With r2SCAN+U, we obtain for NiCoF6 (R-3) a density of 4.39 g/cc and a decomposition energy (negative if stable) of 28 meV atom⁻¹. Calculations on hexagonal HfMgB4 (No. 191) with r2SCAN, for the best-conducting or the mean polarisation (remark: above a zero of ε1 at 1.50 eV that is too damped to count) yield a first plasmon energy Ep (best-conducting or mean polarisation) of 20.17 eV. With GW (G0W0 from PBE), we obtain for tetragonal AlGa2As3 (No. 119) a computed minimum direct band gap of 1.711 eV. With PBEsol, we obtain for tetragonal B3N2P (No. 119) ((100) in-plane biaxial strain of +1%) a G_VRH of 246.5 GPa, an isotropic Young's modulus in the Voigt–Reuss–Hill (VRH) scheme of 560.1 GPa, an energy relative to the unstrained structure of 3.232 meV atom⁻¹, a mean in-plane stress (negative in compression) of 6.777 GPa and a Poisson's ratio (Voigt–Reuss–Hill average) of 0.136. Calculations on monoclinic AlAcSrO4 (No. 12) with r2SCAN, of the electrons alone, at long wavelengths yield an optical refractive index of 1.964 and a refractive index anisotropy (Δn) of 0.018. Calculations on tetragonal lanthanum oxychloride (No. 129) (pressurized to 4.5 GPa) with PBEsol yield a unit-cell parameter a of 4.014 angstrom, a lattice parameter c of 6.694 angstrom, a density of 5.862 g/cc, a mean distance to the closest neighbouring atom of 2.564 angstrom, a smallest first-neighbour distance of chlorine of 3.004 angstrom and a first-shell Cl bond distance (max.) of 3.327 angstrom. Measurements on LaOCl (P4/nmm) at ambient pressure find a = 4.12, c = 6.883 Å (293 K, diffraction). Measurements on LaOCl (P4/nmm) at ambient pressure find a density of 5.41 g/cm³. Calculations on tetragonal Zn2MgO3 (No. 119) with PBEsol yield a density of 4.744 g/cc, a mean distance to the closest neighbouring atom of 1.972 angstrom, a unit-cell parameter a of 3.242 angstrom, a lattice parameter c of 13.53 angstrom and a mean distance d_avg of the 4 nearest atoms from the O site of 1.974 angstrom. Calculations on trigonal ZrHf2C3 (No. 164) with PBEsol yield an electronic density of states near the Fermi level (within about 0.2 eV) of 0.144 states/eV per atom, a polarization-averaged intraband plasma energy of 3.397 eV, an in-plane Drude plasma frequency of 3.386 eV, a Drude plasma frequency for light polarized along c of 3.420 eV, a (ρλ)_avg over directions of 28.70 10⁻¹⁶ Ω m² and a basal-plane ρλ of 28.89 10⁻¹⁶ Ω m². Calculations on hexagonal AuBaGe (No. 194) with PBE yield a density of 7.83 g/cc, a decomposition energy (negative if stable) of -5 meV atom⁻¹, a cohesive energy of 3.55 eV atom⁻¹ and an electronic density of states at the Fermi level N(EF) of 0.98 per eV per atom. With an independent-particle absorption spectrum (r2SCAN, shifted to HSE06's gap), we obtain for rhombohedral In5Cu2Li3O10 (No. 166) a high-frequency dielectric constant ε∞ in the independent-particle approximation of 3.87, a static birefringence Δn (IPA) of 0.108, an independent-particle refractive index in the long-wavelength limit of 1.97, a polarization anisotropy of the absorption onset of 0.68 eV and a computed absorption onset relative to the band gap of 2.71 eV. Calculations on orthorhombic In2PdSr (No. 63) with r2SCAN yield an E_f of -0.7 eV atom⁻¹. With rigid-ion Morse (force field), we obtain for cuprite (cuprous oxide) (pressurized to 5 GPa) a mean atomic volume of 12 A^3/atom. Measurements on Cu2O (Pn-3m) at ambient pressure find a volume of 12.97 Å³/atom (diffraction). With r2SCAN+U, we obtain for K2MnFeF6 (Immm) a density of 3.51 g/cc and a decomposition energy (negative if stable) of 2 meV atom⁻¹. With r2SCAN, we obtain for tetragonal Ir3RhCo2Fe2 (No. 99) a density of 14.75 g/cc, a decomposition energy (negative if stable) of 53 meV atom⁻¹, a cohesive energy of 5.77 eV atom⁻¹ and an electronic density of states at the Fermi level N(EF) of 0.71 per eV per atom. Calculations on monoclinic RhLiF4 (No. 13) with r2SCAN yield an E_f of -2.3 eV atom⁻¹. With r2SCAN, we obtain for beta-Nb2C (P-31m) a density of 7.80 g/cc, a decomposition energy (negative if stable) of 21 meV atom⁻¹, a cohesive energy of 7.40 eV atom⁻¹ and an electronic density of states at the Fermi level N(EF) of 0.37 per eV per atom. When Nb2C (hexagonal, P63/mmc) is measured, the cohesive energy is 8.1 eV per atom (atomization energy from thermochemical data at 298 K). When Nb2C (orthorhombic) is measured, the density is 7.85 g/cm³ (theoretical (fully dense)). With r2SCAN, we obtain for cubic CmFe4P12 (No. 204) a bulk modulus of 164 GPa. With r2SCAN, we obtain for hexagonal Hg3Rb (No. 194) (non-spin-polarized) a density of 8.61 g/cc, a cohesive energy of 0.77 eV atom⁻¹ and an electronic density of states at the Fermi level N(EF) of 0.51 per eV per atom. With PBEsol, we obtain for orthorhombic Zn2NiLi6Si3 (No. 44) (wavelength: 555, thickness: 10) a minimum principal-axis plasma energy ħω_p,min of 4.37 eV, a second-highest principal plasma energy divided by the highest of 0.95, a photon-energy span of the optically clear window above the lowest-lying plasmon mode of 0.00 eV, a power reflection coefficient at 555 nm of 40 %, a plasmonic quality factor −ε1/ε2 at 555 nm of 0.00 and a CIELAB lightness of 69. Calculations on hexagonal strontium nickelate with r2SCAN yield a computed direct band gap of 1.85 eV. Calculations on cubic W2EuNaO6 (No. 225) with r2SCAN yield a density of 8.75 g/cc, a decomposition energy (negative if stable) of 101 meV atom⁻¹, a cohesive energy of 6.06 eV atom⁻¹ and an electronic density of states at the Fermi level N(EF) of 0.27 per eV per atom. Calculations on cubic CdTi3C (No. 221) with PBEsol yield a bulk modulus of 158 GPa. Calculations on orthorhombic WMoSi4 (No. 65) with r2SCAN yield a lowest optical phonon frequency at Γ (imaginary shown as negative) of 185.8 1/cm. With r2SCAN, we obtain for a neutral Al vacancy in Ni6TlAlN2 (P4/mmm) (40-atom cell, from the pure elements) (remark: doubtful: it includes the strain energy of another functional's geometry) an E_f of 2.0 eV. Calculations on AgCuSn2 (P-3m1) with PBEsol yield a second-order elastic constant C13 of 55.73 GPa, a second-order elastic constant C33 of 136.0 GPa, a second-order elastic constant C44 of 40.35 GPa, a polarization-averaged intraband plasma energy of 7.520 eV, an in-plane Drude plasma frequency of 8.027 eV and a Drude plasma frequency for light polarized along c of 6.387 eV. With PBEsol, we obtain for ZnSiN2 (R-3m) a static dielectric constant ε0 of 42. With r2SCAN+rVV10, we obtain for hexagonal Mn3SeS2 (No. 189) an E_f of -1.0 eV atom⁻¹. Calculations on the monoclinic GeSi2N4(010) surface (No. 11) (5.9 Å thick) with LDA yield a mean distance to the closest neighbouring atom of 1.686 angstrom, a z_max − z_min of the slab's atomic positions of 4.935 angstrom and a minimum nearest-neighbour distance of 1.608 angstrom. Calculations on the rhombohedral Ga5PAs4(11-20) surface (No. 160) (6.0 Å thick) with LDA yield a computed minimum direct band gap of 0.607 eV. Experiment gives bulk Ga5PAs4 (alloy, F-43m) a band gap of 1.62 eV (300 K). With r2SCAN+rVV10, we obtain for Sc7Ru6Cl2 (I4/mmm) (wavelength: 633, thickness: 10) a chroma of 3, a solar absorption efficiency of a flat surface of 46 %, a light transmittance τv of a layer of thickness 10 nm under daylight illumination of 39 %, a hyperbolic bandwidth of 0.50 eV and a polarization contrast in reflectance at 633 nm of 14 points. With r2SCAN, we obtain for hexagonal NbTiN2 (No. 187) an electronic density of states near the Fermi level (within about 0.2 eV) of 0.605 states/eV per atom, an avg. Fermi velocity vF of 2.386 10⁵ m/s, a G_VRH of 181.9 GPa, an isotropic Young's modulus in the Voigt–Reuss–Hill (VRH) scheme of 453.7 GPa, a second-order elastic constant C11 of 553.6 GPa and a second-order elastic constant C12 of 185.0 GPa. With PBEsol, we obtain for cubic lutetium dihydride a square-wire resistivity ρ (w = 8 nm, T = 300 K) of 21.3 μΩ-cm.